When Mo2RhAl5 in P4/mmm, no. 123 is calculated with DFT-PBEsol, the frequency of the lowest Γ-point optical mode (negative values denote imaginary frequencies) is 92.99 cm^-1, the phonon-limited in-plane resistivity ρ_ab at 300 K is 61.31 μΩ-cm, the phonon resistivity ρ_ph parallel to c at T = 300 K is 81.59 μΩ-cm, the electron-phonon coupling constant λ is 0.697 and the electronic mean free path ℓ at 300 K is 2.395 nm. When UAs2 (P4/nmm) is measured, the volume is 21.15 Å³/atom (diffraction). When UAs2 in P4/nmm is calculated with DFT-PBE, the mean atomic volume is 21.2 Å³ per atom. When Cs3InP2 (P-1) is measured, the volume is 38.09 Å³/atom (diffraction). When Cs3InP2 in C2/m, no. 12 is calculated with r2SCAN+rVV10, the mean atomic volume is 44.3 Å³ per atom. We ran PET-OMat-S (machine-learned potential) on YScIn2N4 in P4mm and found that its incompressibility is 164 GPa. Experiment gives unstrained AlP (zincblende, F-43m) a band gap of 2.45 eV (298 K, indirect). When zinc-blende AlP in F-43m (-0.5% biaxial strain in the (001) plane) is calculated with DFT-HSE06, the calculated energy band gap is 2.33 eV. We ran DFT-r2SCAN on LaRuSi in P4/nmm, no. 129 and found that its electrical resistivity due to phonon scattering at 300 K in the direction of highest conductivity, calculated with r²SCAN is 44.62 μΩ-cm. When delafossite ScCuO2 in R-3m (+3% biaxial strain in the (10-10) plane) is calculated with PET-MAD-S 1.6 (machine-learned potential), the energy relative to the unstrained structure is 22.59 meV per atom and the mean biaxial stress (tension positive) is 8.936 GPa. We ran DFT-r2SCAN on CaPt2Cu3 in P6/mmm, no. 191 and found that its D_calc is 10.71 g cm⁻³, its E_hull (compound itself excluded from the hull) is 75 meV per atom, its cohesive energy is 4.63 eV per atom and its DOS at E_F is 0.34 per eV per atom. We ran r2SCAN+rVV10 on CuHfTaS5 in Cmc21 and found that its magnetic moment is 0.00 μB per atom. When CaAlB4 in Cmmm is calculated with DFT-r2SCAN, the D_calc is 3.00 g cm⁻³, the cohesive energy is 5.42 eV per atom and the DOS at E_F is 0.10 per eV per atom. When bcc Li (-0.75% biaxial strain in the (111) plane) is calculated with DFT-PBE, the basal-plane ρλ is 9.335 10⁻¹⁶ Ω m² and the ρ_0λ along c is 9.393 10⁻¹⁶ Ω m². We ran MACE-MPA-0+D3(BJ) (machine-learned potential) on an ultrathin sheet of Mo3SSe3Te2 in Cm, no. 8 (2 layers) and found that its cleavage energy is 0.50 J m-2. We ran DFT-r2SCAN on SmCo2N2 in I4/mmm (remark: 4f moments left out) and found that its magnetic moment is 0.00 μB per atom. Experiment gives LiB3O5 (Pna21) a density of 2.478 g/cm³ (single crystal). We ran DFT-r2SCAN on LiB3O5 in C2, no. 5 and found that its D_calc is 2.35 g cm⁻³ and its cohesive energy is 6.35 eV per atom. When LiPd in Fd-3m, no. 227 is calculated with DFT-r2SCAN, the D_calc is 6.66 g cm⁻³, the cohesive energy is 3.20 eV per atom and the DOS at E_F is 0.447 per eV per atom. We ran SevenNet-0+D3(BJ) (machine-learned potential) on an ultrathin sheet of Sn2GeSe6 in P-31m, no. 162 (2 layers) and found that its cleavage energy is 0.30 J m-2. We ran DFT-r2SCAN on RuNiSi4 in P4/mmm, no. 123 and found that its E_form is -0.35 eV per atom. When ThC (Fm-3m) is measured, the bulk modulus is 147 GPa (for a composition of about ThC₀.₉₅, at 300 K, by x-ray diffraction under pressure, on a powder). We ran PBEsol, Reuss's bound at 300 K on rocksalt ThC and found that its B_R (300 K, PBEsol) is 137.9 GPa. When CaPd7H2 in Fm-3m, no. 225 is calculated with DFT-r2SCAN, the D_calc is 9.95 g cm⁻³, the E_hull (compound itself excluded from the hull) is 6 meV per atom, the cohesive energy is 3.84 eV per atom and the DOS at E_F is 0.51 per eV per atom. When alpha-PbO2-type GeO2 in Pbcn is calculated with r2SCAN, averaged at 300 K, the direction-averaged hole mass is 2.301 m_0. When SnSrTi2O6 in Fm-3m, no. 225 is calculated with DFT-PBE (remark: doubtful), the hole eff. mass (directional harmonic avg.) is 0.692 m_0. We ran DFT-PBE on T2-Ta5SiB2 and found that its D_calc is 14.03 g cm⁻³, its cohesive energy is 7.89 eV per atom and its DOS at E_F is 0.33 per eV per atom. We ran DFT-r2SCAN on BeB2 in P6_3mc, no. 186 and found that its magnetic moment is 0.00 μB per atom. We ran DFT-r2SCAN on sodalite-type Li4Al3Si3O12Cl and found that its hydrostatic charge constant (d_h) is 0.0 pC/N, its maximum shear piezoelectric coefficient is 4.5 pC/N and its k²_max (thickness-shear mode) is 2.0 %.